In2Te2H2SO11 (C2/c, Z = 8, 293 K, diffraction) | experimental | unit-cell volume 1871 Å³
AgGaSe2 (I-42d, 16 atoms per cell) | experimental | unit-cell volume 390.3 Å³
NpAl2 (MgCu2 type, Fd-3m, Z = 8) | experimental | unit-cell volume 468.9 Å³
LuHg3 (P63/mmc, 8 atoms per cell, powder X-ray diffraction) | experimental | unit-cell volume 175.5 Å³
InAs (cubic, F-43m, Z = 4) | experimental | unit-cell volume 221.2 Å³
As4S3 (Pnma, Z = 4, diffraction) | experimental | unit-cell volume 736 Å³
LaPdIn4 (Cmcm, Z = 4, single crystal, single-crystal X-ray diffraction) | experimental | unit-cell volume 562.3 Å³
Rb3VS4 (Pnma, 32 atoms per cell, 153 K, diffraction) | experimental | unit-cell volume 958.1 Å³
HfB12 (Fm-3m, 52 atoms per cell) | experimental | unit-cell volume 401.5 Å³
ThNi5 (P6/mmm, Z = 1, diffraction) | experimental | unit-cell volume 83.74 Å³
KAlF4 (Pnma, 48 atoms per cell, 293 K, diffraction) | experimental | unit-cell volume 717.4 Å³
SmMnAsO (P4/nmm, Z = 2, quoted from Nientiedt et al. 1997) | experimental | unit-cell volume 142.7 Å³